crystal; symmetry; case; theory; remark; result; expt.
monoclinic Sn₅O₆; #14; -; r2SCAN+rVV10; -; "modulus of rigidity 28.7 GPa; elastic modulus (E) 67.2 GPa; negative ratio of transverse to axial strain 0.17; crystallographic density Dx 6.05 g/cm3; incompressibility K 27.5 GPa; elastic anisotropy (universal index) 2.4"; -
Si2Te; Cmcm; holes; r2SCAN + SOC; The undoped crystal's own electrons and holes change the coefficient by 10 μV/K or more up to 10²⁰ per cm³ at 300 K, up to 10²⁰ at 600 K and up to 10²⁰ at 900 K, and the second set's often at heavier doping and lower temperature too. Those values, of which some even have their sign reversed, hang on the overlap, and on giving electrons and holes the same relaxation time. r2SCAN can close a real gap. HSE06 gives these bands a gap of 0.05 eV; "Seebeck coefficient at 900 K and a carrier concentration of 1e+18 cm⁻³ -23 μV/K; Seebeck coefficient at 900 K and a carrier concentration of 1e+19 cm⁻³ -21 μV/K; Seebeck coefficient at 900 K and a carrier concentration of 1e+20 cm⁻³ 3 μV/K; Seebeck coefficient at 900 K and a carrier concentration of 1e+21 cm⁻³ 65 μV/K"; -
tetragonal BeMgSe₂; #122; -; r2SCAN + SOC; -; "depth of the split-off band below the valence-band maximum 0.40 eV; magnitude of the valence-band spin splitting 0.00 meV; spin-orbit-induced spin splitting in the conduction band 0.00 meV"; -
zincblende cuprous fluoride; -; -; r2SCAN+D4; -; formation enthalpy -0.9 eV/atom; -
ZrCo2SiGe; I4mm; -; PET-OMat-S (machine-learned potential); without LO-TO splitting; highest phonon wavenumber at q = 0 (without LO–TO splitting) 473 cm-1; -
Ag5ZnAl6; C2/m; -; DFT (r2SCAN); -; ρ × λ (worst axis) 14.7 ×10⁻¹⁶ Ω m²; -
hexagonal In₃La; #194; -; DFT (r2SCAN); -; "smallest indium–indium separation d_min 3.13 Å; distance between the nearest lanthanum and indium atoms 3.37 Å"; -
CaAg2Te2; Pnma; -; r2SCAN+rVV10; -; "crystallographic density Dx 6.28 g/cm3; energy above the convex hull of competing phases 114 meV atom⁻¹; cohesive energy of the solid 3.42 eV/atom"; -
FeCoSi; Pnma; at 10 GPa; DFT (PBEsol); -; "lattice parameter along the a axis 4.756 Å; length of lattice vector b 3.635 Å; cell length c 6.906 Å; crystallographic density Dx 7.947 g/cm3; nearest-neighbor distance averaged over all atoms 2.260 Å; shortest Si–neighbor distance in the first coordination shell 2.248 Å"; FeCoSi (Pnma): a = 4.942, b = 3.776, c = 7.172 Å (powder, Guinier X-ray diffraction, on the paper's own axes)
rhombohedral GaAu₆Sr₂Si; #166; -; DFT (r2SCAN); -; density of states at the Fermi level with spin-orbit coupling 0.31 per eV per atom; -
tetragonal calcium acetylide (CaC₂); #139; -; hybrid DFT (HSE06); -; theoretical bandgap 2.6 eV; -
monoclinic AuSr₂P; #11; -; r2SCAN+rVV10; -; conduction-band effective mass 0.36 m_e; -